DFT results

When PuIr3B2 (P6/mmm) is calculated with MACE-MPA-0 (machine-learned potential), the V/N is 13.6 Å³ per atom.
When the (110) surface of tetragonal perovskite TiSnO3 (P4mm) (ending in half a plane of O over TiSnO) is calculated with r²SCAN, the surface relaxation Δz of the outer O atoms (relative to the slab center, outward positive) is -0.12 Å.
When Rh2P (Fm-3m) is calculated with r²SCAN, the average phonon frequency of the Rh atoms is 185 cm⁻¹ and the average phonon frequency of the P atoms is 319 cm⁻¹.
We ran r2SCAN+rVV10 with HSE06 band edges on a Cl self-interstitial in Rb2CdCl4 (I4/mmm) and found that its E_ZPL (electron capture, initial charge 0) is 3.09 eV, its dFC (electron capture, initial charge state 0) is 1.83 eV, its mean phonon energy ħω for electron capture at q = 0 is 28 meV, its S (Huang–Rhys, lower bound) for e⁻ capture at q = 0 is 65.5, its classical electron capture barrier ΔEb (initial charge 0) is 0.22 eV and its luminescence band maximum for radiative capture of an electron by the defect with charge 0 is 1.26 eV.
When Ba2ZnB2S6 (C2/m) is calculated with r²SCAN, the electron m* (∥ b) is 0.31 m_0, the electron mass 9° off the a-axis is 1.5 m_0 and the electron effective mass in a direction tilted 9 degrees from the perpendicular to the ab plane is 2.5 m_0.
We ran r2SCAN+rVV10 on NbNiAs2 (Pnma) (treated as non-magnetic) and found that its mass density is 7.77 g/cm3, its cohesion energy is 4.85 eV/atom and its D(EF) is 0.374 per eV per atom.
When a neutral Cu interstitial defect in Bi3SbSTe5 (Cm) (30-atom supercell, elemental reference states) is calculated with SCAN+rVV10 (remark: doubtful: it includes the strain energy of another functional's geometry), the defect formation enthalpy ΔHf is 0.80 eV.
When IrPtZnGa (Pmmm) is calculated with r²SCAN, the resistivity × MFP, worst axis is 22.5 ×10⁻¹⁶ Ω m².
We ran r²SCAN on Co2P(110) (Fm-3m) (remark: on (110), nearest to Co) and found that its ΔE‡_diss(H2O*, r²SCAN) is 0.25 eV, its r2SCAN saddle-point energy for H2O dissociation is -0.33 eV and its r2SCAN energy of H2O fragments coadsorbed on neighboring sites is -1.82 eV.
When V4WMn3 (P4/mmm) is calculated with r²SCAN, the N(EF) including spin-orbit coupling is 0.43 per eV per atom and the E_coh (SOC) is 4.64 eV/atom.
We ran r2SCAN+rVV10 with HSE06 band edges on a H interstitial defect in Sr2AlGeP (P2_1/m) and found that its ε(-1/+1) − Ev is 0.26 eV and its Ec − ε(-1/+1) is 0.43 eV.
When SrPb3S4 (Cmmm) is calculated with r2SCAN shifted to the HSE06 gap + spin-orbit coupling, the long-wavelength refractive index is 3.47, the ε∞ is 12.0, the real part of the complex refractive index at 589 nm is 3.83, the double refraction at long wavelengths is 0.041, the birefringence at 589 nm is 0.117 and the optical absorption edge at 1 μm⁻¹ (direct transitions only) is 0.74 eV.
When MgInSb (Pnma) is calculated with r2SCAN+rVV10, the shear modulus is 20.4 GPa, the Young modulus is 51.6 GPa, the lateral contraction ratio ν is 0.26, the mass density is 5.20 g/cm3, the bulk modulus is 36.3 GPa and the universal anisotropic index is 0.50.
We ran r2SCAN+rVV10 on I4/mmm Bi2O2Se(112) on F-43m BP(111)B and found that its work of separation is 1.64 J/m² and its smallest cross-interface atomic separation is 1.36 Å.
We ran revTPSS on Au2In2Bi (P-3m1) and found that its mean density of states in a window of roughly ±0.4 eV centred on EF is 0.409 states/eV per atom.
We ran r2SCAN+rVV10 on the (011) surface of K3NbS4 (Pnma) (ending in S over KS) and found that its directionally averaged tensile surface stress is -0.2 N/m.
We ran SevenNet-l3i5 (machine-learned potential) on PbTe (P63/mmc) (+1.6% uniaxial strain along [11-20]) (remark: without LO-TO splitting) and found that its highest optical phonon frequency at Γ is 97 cm⁻¹. Measurements on unstrained PbTe (Fm-3m) find a highest zone-centre phonon of 31.7 cm⁻¹ (a transverse optical mode, at 300 K).
When Cu4Au4In (Cm) is calculated with r²SCAN (remark: doubtful: it includes the strain energy of another functional's geometry), the energy of mixing ΔE_mix (reference states: Au8In and Cu8In, both in space group C2/m) is -28.61 meV per atom.
When CaAg2(SeO3)2 (C2/m) is calculated with r²SCAN, the hole mass 11° off the ab-plane normal is 1.0 m_0, the hole effective mass mh* at 11° from [100] is 2.5 m_0 and the mh* along b is 14 m_0.
We ran r²SCAN on YFeC (P4_2/mmc) and found that its E above hull is 29 meV per atom, its cohesion energy is 5.75 eV/atom and its mass density is 5.43 g/cm3.
When AgCu3Ni4O12 (Im-3) is calculated with r2SCAN+U, the net magnetic moment μ is 0.10 μ_B/atom.
We ran HSE06 on diffusion of interstitial Ga in Si (1+ charge state) and found that its three-dimensional diffusion barrier is 1.38 eV.
When C6H6 (Pbca) (+2.25% biaxial strain in the (010) plane) is calculated with MN12-SX, the calculated bandgap is 5.22 eV. In the lab, unstrained C6H6 (Pbca) shows a band gap of 8.0 eV (upper end of the quoted range of measured gaps).
When ScNi2Sb2 (P4/nmm) is calculated with RPBE (remark: −0.34 eV on another face), the adsorption energy of atomic hydrogen at the GGA-RPBE level is -0.60 eV.
When MgAg7Zn2Sb2 (Cmmm) is calculated with r²SCAN, the electron occupation of the 4d subshell per silver atom is 9.9, the occupied Ag 4d band center relative to the Fermi level is -5.02 eV, the electron occupation of the 3d subshell per zinc atom is 10, the occupied Zn 3d band center relative to the Fermi level is -7.67 eV, the electron occupation of the 5s subshell per antimony atom is 1.8 and the occupied Sb 5s band center relative to the Fermi level is -9.48 eV.
When W2C(111) (Pbcn) is calculated with r²SCAN, the work function φ is 4.17 eV. When W2C (phase not stated) is measured, the work function is 3.8 eV.
We ran HSE06+BSE on SrSnF6 (P312) ([11-20]–[1-100] shear strain: +3.6%) and found that its electron–hole binding energy of the lowest direct excitonic state is 2.879 eV, its photon energy of the first optically allowed exciton resonance is 5.564 eV and its index of refraction n at a wavelength of 589 nm accounting for electron-hole attraction is 1.483.
We ran B3LYP on chalcopyrite ZnGeP2 (I-42d) and found that its ε∞ is 9.94. Measurements on it find an electronic permittivity of 10.07 (chalcopyrite).
When the (10-10) surface of Sc7P3 (P63mc) (ending in Sc over 2 Sc) is calculated with r²SCAN, the surface energy γ is 1.38 J/m².
When KAmSe2 (R-3m) is calculated with r2SCAN+rVV10, the occupied Se 4p band center relative to the Fermi level is -2.20 eV.
We ran r2SCAN+U+rVV10 on K2CoI4 (P21/m) and found that its asymptotic Curie temperature is -11 K.
We ran r²SCAN on Hf3TiSb2P2 (P3m1) (remark: metallic, and in good metals electrons carry most of the heat) and found that its Pugh ratio (K/G) is 1.68, its longitudinal sound velocity vL is 4.93 km s⁻¹, its transverse sound velocity is 2.84 km s⁻¹, its average sound speed v_avg is 3.16 km s⁻¹, its θD is 347 K and its minimum phonon thermal conductivity is 0.80 W/mK.